Q: What does r2SCAN give for double perovskite InO$_{6}$SbSr$_{2}$ (calculated at 600 K)?
A: The κ$_{L}$ along a is 2.1 W/mK, the lattice thermal conductivity along the b axis is 2.1 W/mK and the phonon thermal conductivity parallel to c is 2.2 W/mK.

Q: What does r2SCAN give for LaDy3S6 (P21/m) (at 300 K)?
A: The κ$_{L}$ along a is 2.5 W/mK, the lattice thermal conductivity along the b axis is 4.2 W/mK and the phonon thermal conductivity parallel to c is 3.3 W/mK.

Task: estimate the r²SCAN+rVV10 result for C8H10O8P2U (P21/c) (at 300 K).
Answer: phonon thermal conductivity 1.2 W/mK, isotopically pure κ$_{ph}$ 1.2 W/mK, lattice thermal conductivity κ$_{L}$ for 100 nm grains 1.1 W/mK, phonon thermal diffusivity D$_{ph}$ 0.69 mm²/s, constant-volume volumetric heat capacity ρc_v 1.72 MJ/(m³ K) and heat-capacity-weighted anharmonic phonon linewidth as a percentage of frequency 6.7

Q: What does r2SCAN give for Ca$_{2}$InO$_{6}$Ru (P2$_{1}$/c, no. 14) (calculated at 600 K)?
A: The phonon thermal conductivity is 2.7 W/mK, the isotopically pure κ$_{ph}$ is 2.7 W/mK, the lattice thermal conductivity κ$_{L}$ for 100 nm grains is 2.3 W/mK, the phonon thermal diffusivity D$_{ph}$ is 0.85 mm²/s, the constant-volume volumetric heat capacity ρc_v is 3.20 MJ/(m³ K) and the heat-capacity-weighted anharmonic phonon linewidth as a percentage of frequency is 5.3.

Q: What does r2SCAN give for Na$_{3}$OS$_{3}$V (Cmc2$_{1}$, no. 36) (calculated at 300 K)?
A: The phonon thermal conductivity is 1.4 W/mK, the isotopically pure κ$_{ph}$ is 1.4 W/mK, the lattice thermal conductivity κ$_{L}$ for 100 nm grains is 1.1 W/mK, the phonon thermal diffusivity D$_{ph}$ is 0.79 mm²/s and the constant-volume volumetric heat capacity ρc_v is 1.73 MJ/(m³ K).

Task: estimate the r2SCAN result for copper selenate (CuSeO$_{4}$) (C2/c, no. 15) (calculated at 300 K).
Answer: phonon thermal conductivity 5.4 W/mK, isotopically pure κ$_{ph}$ 5.5 W/mK, lattice thermal conductivity κ$_{L}$ for 100 nm grains 3.8 W/mK, phonon thermal diffusivity D$_{ph}$ 2.6 mm²/s, constant-volume volumetric heat capacity ρc_v 2.11 MJ/(m³ K) and heat-capacity-weighted anharmonic phonon linewidth as a percentage of frequency 2.4

Q: What does r2SCAN give for pekovite (B$_{2}$O$_{8}$Si$_{2}$Sr) (calculated at 600 K)?
A: The κ$_{L}$ along a is 3.0 W/mK, the lattice thermal conductivity along the b axis is 3.6 W/mK and the phonon thermal conductivity parallel to c is 3.1 W/mK.

Task: estimate the r2SCAN result for CrMg$_{2}$S$_{8}$Sc$_{3}$ (R-3m, no. 166) (calculated at 300 K).
Answer: κ$_{L}$ along a 12 W/mK, lattice thermal conductivity along the b axis 12 W/mK and phonon thermal conductivity parallel to c 12 W/mK

Task: estimate the r²SCAN+rVV10 result for Sr2MgBiSb (Cmc21) (at 300 K).
Answer: κ$_{L}$ along a 2.4 W/mK, lattice thermal conductivity along the b axis 1.4 W/mK and phonon thermal conductivity parallel to c 1.7 W/mK

Task: estimate the r2SCAN result for F$_{6}$MgPt (R-3, no. 148) (calculated at 600 K).
Answer: κ$_{L}$ along a 4.3 W/mK, lattice thermal conductivity along the b axis 4.3 W/mK and phonon thermal conductivity parallel to c 5.9 W/mK

Q: What does r²SCAN+rVV10 give for Cl$_{8}$EuSr$_{3}$ (I4/mmm, no. 139) (calculated at 300 K)?
A: The κ$_{L}$ along a is 2.5 W/mK, the lattice thermal conductivity along the b axis is 2.5 W/mK and the phonon thermal conductivity parallel to c is 2.4 W/mK.

Task: estimate the r2SCAN result for CrMgN$_{4}$Zn$_{2}$ (Pmn2$_{1}$, no. 31) (calculated at 600 K).
Answer: κ$_{L}$ along a 12 W/mK, lattice thermal conductivity along the b axis 10 W/mK and phonon thermal conductivity parallel to c 11 W/mK

Task: estimate the r²SCAN+U result for CrGaO$_{3}$ (C2/c, no. 15) (calculated at 600 K).
Answer: phonon thermal conductivity 13 W/mK, isotopically pure κ$_{ph}$ 13 W/mK, lattice thermal conductivity κ$_{L}$ for 100 nm grains 7.2 W/mK, phonon thermal diffusivity D$_{ph}$ 3.6 mm²/s, constant-volume volumetric heat capacity ρc_v 3.57 MJ/(m³ K) and heat-capacity-weighted anharmonic phonon linewidth as a percentage of frequency 1.3

Q: What does r2SCAN give for bcc tantalum (calculated at 600 K) (remark: metallic, and in good metals electrons carry most of the heat; by r2SCAN, their part is 51 W/(m K) at 300 K; the lattice part leaves out scattering by electrons, so may be too high)?
A: The phonon thermal conductivity is 34 W/mK, the isotopically pure κ$_{ph}$ is 34 W/mK, the lattice thermal conductivity κ$_{L}$ for 100 nm grains is 24 W/mK, the phonon thermal diffusivity D$_{ph}$ is 15 mm²/s, the constant-volume volumetric heat capacity ρc_v is 2.28 MJ/(m³ K) and the heat-capacity-weighted anharmonic phonon linewidth as a percentage of frequency is 0.59.

Q: What does r²SCAN+U give for Ca$_{2}$Ni$_{3}$O$_{8}$ (C2/m, no. 12) (calculated at 600 K)?
A: The phonon thermal conductivity is 9.1 W/mK, the isotopically pure κ$_{ph}$ is 9.2 W/mK, the lattice thermal conductivity κ$_{L}$ for 100 nm grains is 6.5 W/mK, the phonon thermal diffusivity D$_{ph}$ is 2.7 mm²/s, the constant-volume volumetric heat capacity ρc_v is 3.42 MJ/(m³ K) and the heat-capacity-weighted anharmonic phonon linewidth as a percentage of frequency is 1.5.

Q: What does r²SCAN+rVV10 give for La2ZnSe4 (Fd-3m) (at 300 K)?
A: The phonon thermal conductivity is 1.6 W/mK, the isotopically pure κ$_{ph}$ is 1.7 W/mK, the lattice thermal conductivity κ$_{L}$ for 100 nm grains is 1.2 W/mK, the phonon thermal diffusivity D$_{ph}$ is 1.2 mm²/s, the constant-volume volumetric heat capacity ρc_v is 1.34 MJ/(m³ K) and the heat-capacity-weighted anharmonic phonon linewidth as a percentage of frequency is 2.9.

Task: estimate the r²SCAN+rVV10 result for BaAu2SiSe4 (I222) (at 600 K).
Answer: phonon thermal conductivity 0.55 W/mK, isotopically pure κ$_{ph}$ 0.55 W/mK, lattice thermal conductivity κ$_{L}$ for 100 nm grains 0.49 W/mK, phonon thermal diffusivity D$_{ph}$ 0.36 mm²/s, constant-volume volumetric heat capacity ρc_v 1.51 MJ/(m³ K) and heat-capacity-weighted anharmonic phonon linewidth as a percentage of frequency 7.8

Q: What does r2SCAN give for Al$_{4}$C$_{2}$SSe (I-4, no. 82) (calculated at 600 K)?
A: The phonon thermal conductivity is 15 W/mK, the isotopically pure κ$_{ph}$ is 16 W/mK, the lattice thermal conductivity κ$_{L}$ for 100 nm grains is 9.1 W/mK, the phonon thermal diffusivity D$_{ph}$ is 6.3 mm²/s, the constant-volume volumetric heat capacity ρc_v is 2.40 MJ/(m³ K) and the heat-capacity-weighted anharmonic phonon linewidth as a percentage of frequency is 0.92.

Task: estimate the r²SCAN+rVV10 result for BiSbSe$_{3}$ (Pnma, no. 62) (calculated at 300 K).
Answer: κ$_{L}$ along a 0.78 W/mK, lattice thermal conductivity along the b axis 2.1 W/mK and phonon thermal conductivity parallel to c 0.38 W/mK
In experiments on BiSbSe3 (alloy, Pnma), the thermal conductivity is 0.6 W/(m K) (300 K).

Q: What does r2SCAN give for MgO$_{6}$TeTi (P-31c, no. 163) (calculated at 600 K)?
A: The phonon thermal conductivity is 3.6 W/mK, the isotopically pure κ$_{ph}$ is 3.6 W/mK, the lattice thermal conductivity κ$_{L}$ for 100 nm grains is 2.9 W/mK, the phonon thermal diffusivity D$_{ph}$ is 1.1 mm²/s, the constant-volume volumetric heat capacity ρc_v is 3.38 MJ/(m³ K) and the heat-capacity-weighted anharmonic phonon linewidth as a percentage of frequency is 4.9.

Task: estimate the r²SCAN+U result for IrMgNi$_{2}$O$_{6}$ (R3, no. 146) (calculated at 300 K).
Answer: phonon thermal conductivity 11 W/mK, isotopically pure κ$_{ph}$ 11 W/mK, lattice thermal conductivity κ$_{L}$ for 100 nm grains 6.2 W/mK, phonon thermal diffusivity D$_{ph}$ 3.6 mm²/s, constant-volume volumetric heat capacity ρc_v 3.07 MJ/(m³ K) and heat-capacity-weighted anharmonic phonon linewidth as a percentage of frequency 1.4

Task: estimate the r²SCAN+U result for MnO$_{6}$TaW (P4$_{2}$nm, no. 102) (calculated at 300 K).
Answer: κ$_{L}$ along a 6.8 W/mK, lattice thermal conductivity along the b axis 6.8 W/mK and phonon thermal conductivity parallel to c 5.7 W/mK

Q: What does r2SCAN give for α-sodium aluminate (calculated at 300 K)?
A: The κ$_{L}$ along a is 28 W/mK, the lattice thermal conductivity along the b axis is 28 W/mK and the phonon thermal conductivity parallel to c is 13 W/mK.

Task: estimate the r²SCAN+rVV10 result for BeCd$_{3}$Se$_{4}$ (P-43m, no. 215) (calculated at 300 K).
Answer: phonon thermal conductivity 5.2 W/mK, isotopically pure κ$_{ph}$ 5.3 W/mK, lattice thermal conductivity κ$_{L}$ for 100 nm grains 2.9 W/mK, phonon thermal diffusivity D$_{ph}$ 3.3 mm²/s, constant-volume volumetric heat capacity ρc_v 1.54 MJ/(m³ K) and heat-capacity-weighted anharmonic phonon linewidth as a percentage of frequency 1.3

Q: What does r2SCAN give for Ca6TiO8 (Fm-3m) (at 300 K)?
A: The phonon thermal conductivity is 8.0 W/mK, the isotopically pure κ$_{ph}$ is 8.0 W/mK, the lattice thermal conductivity κ$_{L}$ for 100 nm grains is 5.0 W/mK, the phonon thermal diffusivity D$_{ph}$ is 3.3 mm²/s, the constant-volume volumetric heat capacity ρc_v is 2.42 MJ/(m³ K) and the heat-capacity-weighted anharmonic phonon linewidth as a percentage of frequency is 2.1.

Task: estimate the r²SCAN+U result for MnO$_{5}$Ti$_{2}$ (C2/c, no. 15) (calculated at 300 K).
Answer: phonon thermal conductivity 5.7 W/mK, isotopically pure κ$_{ph}$ 5.7 W/mK, lattice thermal conductivity κ$_{L}$ for 100 nm grains 4.2 W/mK, phonon thermal diffusivity D$_{ph}$ 2.0 mm²/s, constant-volume volumetric heat capacity ρc_v 2.86 MJ/(m³ K) and heat-capacity-weighted anharmonic phonon linewidth as a percentage of frequency 3.1

Q: What does r²SCAN+U give for Co2O(PO4) (C2/c) (at 300 K)?
A: The κ$_{L}$ along a is 7.8 W/mK, the lattice thermal conductivity along the b axis is 7.1 W/mK and the phonon thermal conductivity parallel to c is 6.1 W/mK.

Task: estimate the r2SCAN result for In$_{2}$O$_{6}$SnSr (R-3, no. 148) (calculated at 600 K).
Answer: phonon thermal conductivity 4.1 W/mK, isotopically pure κ$_{ph}$ 4.1 W/mK, lattice thermal conductivity κ$_{L}$ for 100 nm grains 3.0 W/mK, phonon thermal diffusivity D$_{ph}$ 1.6 mm²/s, constant-volume volumetric heat capacity ρc_v 2.50 MJ/(m³ K) and heat-capacity-weighted anharmonic phonon linewidth as a percentage of frequency 3.5

Task: estimate the r²SCAN+U result for Mo$_{2}$O$_{4}$Zn (Fd-3m, no. 227) (calculated at 600 K).
Answer: phonon thermal conductivity 12 W/mK, isotopically pure κ$_{ph}$ 13 W/mK, lattice thermal conductivity κ$_{L}$ for 100 nm grains 8.1 W/mK, phonon thermal diffusivity D$_{ph}$ 3.9 mm²/s, constant-volume volumetric heat capacity ρc_v 3.21 MJ/(m³ K) and heat-capacity-weighted anharmonic phonon linewidth as a percentage of frequency 1.4

Q: What does r²SCAN+rVV10 give for CaS$_{4}$Sr$_{3}$ (Cmmm, no. 65) (calculated at 600 K)?
A: The κ$_{L}$ along a is 4.0 W/mK, the lattice thermal conductivity along the b axis is 3.7 W/mK and the phonon thermal conductivity parallel to c is 4.8 W/mK.

Task: estimate the r2SCAN result for AlGeHSr (P3m1, no. 156) (calculated at 300 K).
Answer: κ$_{L}$ along a 9.9 W/mK, lattice thermal conductivity along the b axis 9.9 W/mK and phonon thermal conductivity parallel to c 6.8 W/mK

Task: estimate the r²SCAN+rVV10 result for BaAgSb (P63/mmc) (at 300 K).
Answer: κ$_{L}$ along a 3.5 W/mK, lattice thermal conductivity along the b axis 3.5 W/mK and phonon thermal conductivity parallel to c 2.6 W/mK